r2SCAN meta-GGA predicts that Ga2AuCuSe4 (No. 121) has a NN Cu–Se separation of 2.40 Å, a NN Ga–Se separation of 2.45 Å and a NN Au–Se separation of 2.58 Å. r2SCAN meta-GGA predicts that BiSnPd2Sr (No. 129) has an E_form of -0.69 eV atom⁻¹. r2SCAN+SOC predicts that CB electrons in CaTe3O8 (No. 15) has a Seebeck coefficient S at T = 900 K and doping concentration 1e+18 cm⁻³ of -705 μV/K, a Seebeck coefficient S at T = 900 K and doping concentration 1e+19 cm⁻³ of -508 μV/K, a Seebeck coefficient S at T = 900 K and doping concentration 1e+20 cm⁻³ of -316 μV/K and a Seebeck coefficient S at T = 900 K and doping concentration 1e+21 cm⁻³ of -141 μV/K. HSE06 hybrid DFT gives MoWTe3Se (No. 156) a calculated smallest valence-to-conduction band separation at the same k-point of 0.36 eV, a calculated SOC-corrected band gap of 0.08 eV and a calculated direct band gap with SOC of 0.08 eV. r2SCAN meta-GGA predicts that NiGaV6 (No. 200) (1 + 1 superlattice) has an electronic DOS in a window of about ±0.4 eV centered on the Fermi energy of 1.114 states/eV per atom, a spin polarization around the Fermi energy of 16.88 % and a maximum local spin moment of 0.377 μ_B. When unstrained Li3VO4 (Pmn21) is measured, the optical gap is 3.87 eV (single crystal, UV-visible transmission edge). HSE06 hybrid DFT gives trilithium vanadate (Li3VO4) (No. 139) (on the lattice of Li3NbO4) a calculated band gap of 1.58 eV. r2SCAN+rVV10 gives amorphous Ge22Te46Se32 (remark: a learned potential made the glass) a static dielectric constant of 20.4. r2SCAN meta-GGA gives Hf2Ba3O5S2 (No. 139) a number of electrons in occupied 3p states per S atom of 5.3 and a S 3p-band center vs. VBM (occupied states) of -1.05 eV. r2SCAN+rVV10 gives hexagonal Ti(10-11)/orthorhombic MgB7(001) a shortest nearest-neighbor distance across the interface of 2.21 Å and an interface dipole potential step ΔV of 0.0344 eV. MPB, on r2SCAN with the gap of HSE06 gives Al2Ca5Sb6 (No. 55) (remark: the shortest wavelength that was tried) a shortest anomalous-dispersion wavelength λ_min of a waveguide of 2170 nm. r2SCAN meta-GGA gives Mg(ClO4)2 (P21/c) an electron Fröhlich coupling constant of 2.71, an electron polaron binding energy E_p of 180 meV, an electron polaron effective mass of 1.2 m0 and a mean energy of the longitudinal polar phonons of 64 meV. r2SCAN+rVV10 predicts that Pd2Se3 (Cmcm) has a layer thickness between outermost atomic planes of 3.83 Å, a centre-to-centre layer separation in the crystal of 6.38 Å and a shortest interlayer contact of 3.61 Å. r2SCAN+rVV10 predicts that hexagonal V2AlC(0001)/pyrite-type PdAs2(111) has an interfacial work of separation of 3.80 J m-2, a shortest nearest-neighbor distance across the interface of 2.42 Å and a ΔΦ (V2AlC relative to PdAs2) of 0.0817 eV. r2SCAN meta-GGA gives IrO3 (R-3c) an unscreened free-carrier plasma energy ħω_p of 3.71 eV, a smallest eigenvalue of the unscreened plasma frequency tensor of 3.42 eV, an energy of the lowest plasmon mode of 3.45 eV, a transparency bandwidth above the plasmon resonance of 0.00 eV, a negative of the ratio of the real to the imaginary part of the permittivity at 633 nm of 0.06 and a solar absorptivity of the opaque material of 41 %. a dielectric-dependent hybrid+SOC gives the AgNbO3–PbTi0.5Sn0.5O3 heterointerface (substrate: PbHf0.75Ge0.25O3(001)) (remark: this method failed a lab check: barrier for electrons) a conduction band offset of PbTi0.5Sn0.5O3 with respect to AgNbO3 of 0.829 eV. r2SCAN+rVV10 shifted to the HSE06 gap gives C10H14N4O2 (No. 9) a direct absorption edge (α = 1 μm⁻¹) of 4.84 eV, a calculated offset of the absorption onset above the band gap of 0.10 eV, a direct absorption edge (α = 10 μm⁻¹) of 5.08 eV, an α_direct at λ = 589 nm of 0.00 per μm and an ideal solar cell efficiency for a 0.5 μm thick absorber with direct absorption only of 0.0 %. r2SCAN+rVV10 gives rhombohedral BiAlO3(11-20)/cubic PbS(110) a shortest nearest-neighbor distance across the interface of 2.43 Å. r2SCAN meta-GGA gives IrMn4Ta5 (No. 123) (remark: doubtful: two programs disagree under PBEsol) a unit-cell edge length c of 15.72 Å. r2SCAN meta-GGA gives CuCoZr (No. 63) a K_0 of 165 GPa. linear response in r2SCAN predicts that NbLiB4 (No. 191) (spin-orbit: if heavy) has an electron-phonon coupling strength of 0.15. r2SCAN+rVV10 predicts that Al2NiY (No. 63) has an E_form of -0.68 eV atom⁻¹. r2SCAN+rVV10 predicts that C22H10Br2F4 (No. 2) has a shear modulus of elasticity of 5.3 GPa, a Young's modulus of 13.8 GPa, a Poisson coefficient of 0.30, a density of 2.01 g/cm3, a B of 11.2 GPa and an elastic anisotropy (universal index) of 5.0. HSE06+SOC predicts that CB electrons in Bi2CaF12 (No. 2) has a Seebeck coefficient S at room temperature and doping concentration 1e+18 cm⁻³ of -508 μV/K, a Seebeck coefficient S at room temperature and doping concentration 1e+19 cm⁻³ of -312 μV/K, a Seebeck coefficient S at room temperature and doping concentration 1e+20 cm⁻³ of -136 μV/K and a Seebeck coefficient S at room temperature and doping concentration 1e+21 cm⁻³ of -28 μV/K. r2SCAN+rVV10 with HSE06 band edges gives P4/mmm MnPt(110) on P63mc CdS(10-10) (remark: this method failed a lab check: a barrier's change between two metals on one substrate) a Φ_Bn of 0.477 eV and a Φ_Bp of 1.71 eV. r2SCAN meta-GGA gives CaYSb (P4/nmm) (on the lattice of CaScSb) (remark: doubtful) a Drude ħω_p (c-axis component) of 1.389 eV and a c-axis resistivity–mean free path product of 74.87 10⁻¹⁶ Ω m². r2SCAN+rVV10 gives Sc3SeBr7 (No. 156) an effective hole mass parallel to the ab plane of 4.6 m0 and a hole effective mass along c of 0.71 m0. SCAN predicts that a Si-on-S substitution in platinous sulfide (PtS) (No. 84) (12.5% Si) has a calculated energy gap between occupied and unoccupied states of 0.198 eV. As measured, unstrained Ag (phase not stated) has a band gap of 0 eV (a metal, no gap). DFT-LDA predicts that hcp metallic silver (+1.5% shear strain between [11-20] and [0001]) has a calculated band gap of 0.00 eV. r2SCAN+SOC predicts that CaTlRbCl6 (No. 149) has a SOC-induced valence-band spin splitting of 14 meV, a k-linear spin-splitting coefficient of the valence band of 0.10 eV Å and a spin-orbit-induced spin splitting in the conduction band of 0.00 meV. r2SCAN meta-GGA predicts that NiFe2(203) surface (No. 62) has a γ_surf of 2.46 J m-2. r2SCAN+rVV10 gives cubic YZn(100)/monoclinic Ag2ZnSiO4(010) a shortest nearest-neighbor distance across the interface of 2.01 Å and an interface dipole potential step ΔV of -1.71 eV. HSE06 hybrid DFT gives an interstitial Cr atom in cubic cadmium(II) sulfide (No. 216) (remark: further charges may be stable) a charge-state transition level (2+/3+) referenced to the VBM of 0.01 eV, a charge-state transition level (2+/3+) under the CBM of 2.10 eV, a charge-state transition level (+/2+) referenced to the VBM of 1.10 eV and a charge-state transition level (+/2+) under the CBM of 1.01 eV.